| crystal | symmetry | system | functional | remark | result | experimental value |
|---|---|---|---|---|---|---|
| PdPuI6 | C2/m, No. 12 | - | r2SCAN+rVV10 | - | d_NN(Pd–I) 2.66 Å; d_NN(Pu–I) 2.92 Å | - |
| Cs-I | - | - | PBE0 | - | net spin moment 0.0 Bohr magnetons per atom | - |
| amorphous Al86Hf14 oxide | - | - | r2SCAN+rVV10 | a learned potential made the glass | mean Born effective charge (BEC) on aluminum atoms 2.82 e; mean Born effective charge (BEC) on hafnium atoms 4.48 e; mean Born effective charge (BEC) on oxygen atoms -1.95 e | - |
| SrLaCuTe3 | Cmcm, No. 63 | - | HSE | - | high-frequency dielectric constant 7.48; index of refraction (n) 2.73; optical anisotropy Δn 0.142; below-bandgap Fresnel reflectance 0.216; electronic part of the polarisability (α_el) 30.9 Å³ per formula unit | - |
| cation-ordered rock-salt Li3NbO4 (100) on top of tetragonal AuI (001) | - | - | r2SCAN+rVV10 with HSE06 band edges | - | VBO (Li3NbO4 relative to AuI) -2.22 eV; CBO (Li3NbO4 relative to AuI) 1.16 eV | - |
| Ca3Cu3(AsO4)4 | P21/c, No. 14 | - | r²SCAN | - | electron m* (∥ b) 4.7 m0; electron effective mass in a direction tilted 7 degrees from the perpendicular to the ab plane 48 m0 | - |
| Ag3InGa2S6 | C2/m | - | r2SCAN+D3(BJ)-ATM | - | computed electronic band gap 1.4 eV | - |
| Mg2Ag2Zn3 | C2/m, No. 12 | - | r²SCAN | - | ħω_p 7.20 eV; root mean square (RMS) electron velocity on the Fermi surface 11.2 ×10⁵ m/s; λ × ρ_0 11.2 ×10⁻¹⁶ Ω m²; minimum plasma energy ħω_p 6.29 eV; ħω_p (max) 7.92 eV; product of bulk resistivity and mean free path (ρ_0λ) along the optimal axis 9.76 ×10⁻¹⁶ Ω m² | - |
| ordered Co2Ge0.5Si0.5 | P3m1, No. 156 | double counting: fixed, bands: pbesol, kelvin: 600 | PBEsol+DMFT at 600 K with a fixed double counting | - | smaller of the magnetic-ion shares of the valence and conduction band edge states in DMFT, taken as 0 when no gap exists or a wide band sets it 0.00 % | - |
| KTaO3 | Pm-3m, No. 221 | - | optB88-vdW | - | shear modulus (isotropic average) 127 GPa; Young's modulus of a randomly oriented polycrystal 313 GPa; isotropic Poisson ratio ν 0.235; c11 436 GPa; c12 77.2 GPa; c13 77.2 GPa | shear modulus = 124 GPa, Young's modulus = 316 GPa, Poisson's ratio = 0.27, C11 = 434.4 GPa (cubic perovskite, single crystal, Brillouin scattering), C12 = 102.7 GPa (cubic perovskite, single crystal, Brillouin scattering) |
| MgSrZn2O4 | I-42m, No. 121 | - | PBEsol+D3(BJ) | - | computed electronic band gap 1.4 eV | - |
| Lu2TiO5 | Ama2, No. 40 | - | derived from HSE06, and from the study of self-trapping (r2SCAN, with the carrier's self-interaction removed), with any spin-orbit correction | - | computed energy gap, corrected for any spin-orbit coupling, minus the depth of the self-trapped electron state below the CBM 3.27 eV | - |
| NaPbBi | Cmc21, No. 36 | - | r2SCAN+rVV10 | - | ħω_p 3.02 eV; root mean square (RMS) electron velocity on the Fermi surface 7.51 ×10⁵ m/s; λ × ρ_0 41.3 ×10⁻¹⁶ Ω m²; minimum plasma energy ħω_p 1.96 eV; ħω_p (max) 3.75 eV; product of bulk resistivity and mean free path (ρ_0λ) along the optimal axis 27.9 ×10⁻¹⁶ Ω m² | - |
| zinc-blende GaP | - | Si-for-Ga substitution adjacent to an O-for-P substitution | r²SCAN | O_P–Si_Ga(-2) has rearranged away from the named sites | metastable (−/2−) level relative to the valence band maximum 1.35 eV | - |
| alpha-Al2O3 | R-3c | Ga on Al's site next to Zn on Al's site | r²SCAN | some electrons of Ga_Al–Zn_Al(-3) may be the host's own; some electrons of Ga_Al(-2) may be the host's own | pair binding energy (isolated defects minus complex) for Ga_Al^{2-} + Zn_Al^{-} ⇌ (Ga_Al–Zn_Al)^{3-} -0.72 eV | - |
| Ga3AsTe2Se | Cm, No. 8 | - | r2SCAN+rVV10 | - | occupied As 4p band center relative to the valence band maximum -3.27 eV; 5s-projected electron count per Te site in the occupied bands 1.7; occupied Te 5s band center relative to the valence band maximum -11.21 eV; 5p-projected electron count per Te site in the occupied bands 4.1; occupied Te 5p band center relative to the valence band maximum -2.85 eV; 4p-projected electron count per Se site in the occupied bands 4.5 | - |
| V2Ru3Ir3 | P-6m2 | - | r²SCAN | - | volume per atom 14 Å³/atom | - |
| Y3In4Al2 | C2/m | - | HSE | - | E_form -0.5 eV per atom | - |
| Ba6PdAs2N | P21/c, No. 14 | - | r2SCAN+rVV10 | - | Fermi-level DOS projected onto Ba 5d orbitals (per eV per Ba atom) 0.091; Fermi-level DOS projected onto Pd 4d orbitals (per eV per Pd atom) 0.010; Fermi-level DOS projected onto As 4s orbitals (per eV per As atom) 0.004; Fermi-level DOS projected onto As 4p orbitals (per eV per As atom) 0.021; Fermi-level DOS projected onto N 2p orbitals (per eV per N atom) 0.027 | - |
| BeAs2 | C2/c, No. 15 | - | HSE06 with spin–orbit coupling | - | thermoelectric power of the undoped crystal along its lowest-resistivity direction at 600 K -59 uV/K; thermoelectric power of the undoped crystal along its lowest-resistivity direction at 900 K -62 uV/K; Seebeck coefficient α without doping (second most conductive axis, T = 600 K) 173 uV/K; Seebeck coefficient α without doping (second most conductive axis, T = 900 K) 90 uV/K; 600 K undoped thermopower along the axis of third-highest σ 8 uV/K; 900 K undoped thermopower along the axis of third-highest σ 45 uV/K | - |
| Sr3Cu2O5 | Immm, No. 71 | neutral O vacancy defect, Wyckoff position 4j (0.5, 0, 0.1), O-rich limit | r²SCAN | - | E_f (unrelaxed) 3.25 eV; ΔM_tot 0.0 μ_B | - |
| LaSc4Ag5 | P4/mmm, No. 123 | - | r²SCAN | - | volume per atom 21 Å³/atom | - |
| Ba2ScO3F | I4mm, No. 107 | N-for-O substitution, site 2a: 0 0 0.48 | HSE | - | (+/0) level relative to the valence band maximum 1.29 eV; (+/0) level's depth below the conduction band minimum 3.75 eV; (0/−) level relative to the valence band maximum 2.35 eV; (0/−) level's depth below the conduction band minimum 2.69 eV | - |
| AcCrGeO6 | P-31c | - | HSE | - | computed lowest direct bandgap 2.37 eV; computed E_gap with SO coupling 2.36 eV | - |
| Pu7O12 | R-3, No. 148 | - | r2SCAN+U | - | d_NN(Pu–O) 2.25 Å | - |
| SnGe2SiTe8 | P-4, No. 81 | - | LAK | - | computed smallest valence-to-conduction band gap at the same k-point 0.447 eV | - |
| CuMnV4O12 | C2 | - | r2SCAN+U | - | linear pressure coefficient of E_g -9.3 meV/GPa; computed derivative of the band gap with respect to ln V 0.58 eV; computed rate of change of the minimum vertical gap with the natural logarithm of volume 1.66 eV; d ln M/d ln V -0.05; hydrostatic bulk modulus 62.3 GPa | - |
| half-Heusler VRuSb | F-43m, No. 216 | (110) facet, slab thickness = 8.4 Å | HISS | - | computed electronic band gap 0.8 eV | - |
| RbEr(SO4)2 | P-3, No. 147 | - | r2SCAN shifted to the HSE06 gap | - | n_o(589 nm) 1.56; refractive index for 589 nm light polarised parallel to the c-axis 1.57 | - |
| VMoO2 | Pc | - | r2SCAN+U | - | d_NN(V–O) 2.00 Å; d_NN(Mo–O) 2.12 Å | - |
| amorphous silicon calcium phosphorus oxide (Ca/(Si+Ca+P) = 0.16, P/(Si+Ca+P) = 0.16) | - | - | r2SCAN with HSE06's shift | a learned potential made the glass | computed E_Tauc 7.141 eV; real part of the refractive index at 633 nm 1.490 | - |
| palmierite-type Ba3V2O8 (01-12) on top of orthorhombic perovskite LaCrO3 (100) | - | - | r2SCAN+rVV10 with HSE06 band edges | - | VBO (Ba3V2O8 relative to LaCrO3) -1.92 eV; CBO (Ba3V2O8 relative to LaCrO3) -0.987 eV | - |